{"compound": "SrBiFeNbO6", "space_group": "R3", "system": "-2.25% biaxial strain in (0001), no Poisson relaxation", "method": "HSE06", "calculated bandgap [eV]": 2.1}
{"compound": "LuZnPO", "space_group": "R-3m", "system": "under uniaxial strain of -1.2% in the [0001] direction", "method": "HSE06", "calculated bandgap [eV]": 1.9}
{"compound": "SrAu4Sn", "space_group": "F-43m", "system": "in the CaAu4Sn lattice", "method": "r2SCAN", "calculated bandgap [eV]": 0.0}
{"compound": "CsRb2YF6", "space_group": "C2/m", "method": "HSE06", "calculated bandgap [eV]": 8.0}
{"compound": "Sc7Sn3N2", "space_group": "I4/mmm", "method": "r2SCAN", "calculated bandgap [eV]": 0.0}
{"compound": "CdCN2", "space_group": "I-42d", "system": "ε_biax = +1.5% in the (100) plane", "method": "AM05", "calculated bandgap [eV]": 2.6}
{"compound": "SrAgSeF", "space_group": "P4/nmm", "method": "GW (G₀W₀@r2SCAN)", "calculated bandgap [eV]": 2.4}
{"compound": "Mg3Ga2S6", "space_group": "R3", "method": "r2SCAN", "calculated bandgap [eV]": 2.6}
{"compound": "Ba3ThF10", "space_group": "Cmcm", "method": "r2SCAN", "calculated bandgap [eV]": 7.4}
{"compound": "RhNpO4", "space_group": "I41md", "method": "r2SCAN+U", "calculated bandgap [eV]": 1.0}
{"compound": "Sr2YTaO6", "space_group": "I4/m", "method": "HSE06", "calculated bandgap [eV]": 5.5, "observed": "Sr2YTaO6 (P21/c): band gap 4.7 eV (powder, diffuse reflectance)"}
{"compound": "Y5ScGa2O2", "space_group": "Amm2", "system": "+3% shear strain between [010] and [100]", "method": "GAM", "calculated bandgap [eV]": 0.0}
{"compound": "Ga(NO2)(NO3)4", "space_group": "I-4", "method": "DD-RSH-CAM with spin-orbit coupling", "calculated bandgap [eV]": 7.5}
{"compound": "rocksaline MgMoN2", "system": "ε_biax = -3% in the (10-10) plane", "method": "HSE06", "calculated bandgap [eV]": 1.2}
{"compound": "Cs3AlO3", "space_group": "P21/c", "method": "HSE06", "calculated bandgap [eV]": 3.8}
{"compound": "CaCoAuGe2", "space_group": "F222", "method": "HSE06", "calculated bandgap [eV]": 0.0}